DFT results

formula  space group  case  theory  remark  result  expt.
Cu2In3Al  P-4m2  -  r2SCAN  -  root-mean-square band velocity at E_F 12.34 10⁵ m/s; plasma frequency ω_p along a 7.99 eV; b-axis plasma energy ħω_p 7.99 eV; Drude plasma frequency for E ∥ c 7.63 eV  -
dipotassium ferrate (K2FeO4)  #62  -  r2SCAN+U  -  Pugh's ductility index (B/G) 2.04; longitudinal sound velocity 4.24 km/s; transverse acoustic velocity 2.31 km/s; average elastic wave velocity v_m 2.58 km/s; Debye temperature θ_D 303 K; amorphous limit of the lattice thermal conductivity 0.77 W/(m K)  -
SrCuGe2  Cmcm  -  r2SCAN  -  C11 91.4 GPa; C12 44.3 GPa; C13 39.0 GPa; C22 126 GPa; C23 58.3 GPa; C33 113 GPa  -
VTa2  #164  -  PBEsol  -  density of states within about 0.2 eV of the Fermi energy 1.492 states/eV per atom; avg. Fermi velocity v_F 3.239 10⁵ m/s; free-carrier plasma energy averaged over all directions 6.539 eV; in-plane Drude plasma frequency 6.304 eV; c-axis unscreened plasma energy 6.987 eV; (ρλ)_avg over directions 5.244 10⁻¹⁶ Ω m²  -
non-crystalline O45.45Hf18.18Si18.18N18.18  -  interstitial B, mean value for the sites sampled  r2SCAN  the same calculation in HSE06 failed its lab check in oxides; a learned potential made the glass  (3+/2+) triple donor level above the valence band 2.17 eV; (2+/1+) double donor level above the valence band 1.31 eV; (3+/1+) transition level above the valence band 1.74 eV  -
α-plumbous fluoride  -  -  r2SCAN  -  compression modulus 55 GPa  bulk modulus = 72 GPa (cotunnite (alpha), powder, 300 K, x-ray diffraction in diamond anvil cell)
Y4ZnIn  P4/mmm  -  r2SCAN  -  volume dependence of the magnetic moment, ∂ln m/∂ln V -0.10; K 52.6 GPa  -
CrMn2Ru  #225  -  LDA  doubtful  net spin moment 0.91 μ_B/atom  -